First-principles data

Compound, Space group, System, Theory, Electronic heat capacity coefficient [mJ/(mol K²)], lab value
K2Ag2CuPdS4, "Cm, no. 8", -, PBEsol+DMFT, 9.97, -
ZrRhGa, "Amm2, no. 38", -, PBEsol+DMFT, 5.190, -
Ti5Ru6As, -, "(001)-oriented slab, ≈13-Å-thick layer, indices in the ordered crystal's lattice basis", PBEsol+DMFT, 18.90, -
Sr2CoGe, "R3m, no. 160", -, PBEsol+DMFT, 14.096, -
VTe2, "P63mc, no. 186", at 1 GPa, PBEsol+DMFT, 14.649, -
W5Co, "Cmmm, no. 65", [100] axis strained uniaxially by -0.75%, PBEsol+DMFT, 39.594, -
Rh8Ni, I4/mmm, at 4 GPa, PBEsol+DMFT, 40.698, -
Sc2ZnCoGa4, "Amm2, no. 38", -, PBEsol+DMFT, 8.104, -
Ca4Ni4Ga, "C2/m, no. 12", -, PBEsol+DMFT, 14.445, -
L12 Ni3Pd, -, -, PBEsol+DMFT, 108.60, -
GePdNi2Si2, "P4mm, no. 99", -, PBEsol+DMFT, 6.636, -
TiRu2Al5, "Pmmm, no. 47", -, PBEsol+DMFT, 6.280, -
YRu3AlSn, "P6/mmm, no. 191", -, PBEsol+DMFT, 22.248, -
LaNiSn, "P4/nmm, no. 129", -, PBEsol+DMFT, 4.395, "LaNiSn (Pnma): Sommerfeld coefficient = 11.4 mJ/(mol K²) (at low temperatures, from the heat capacity)"
Co2ZnGe, "P4/mmm, no. 123", -, PBEsol+DMFT, 7.876, -
MgMoN2, "R-3m, no. 166", -, PBEsol+DMFT, 3.760, -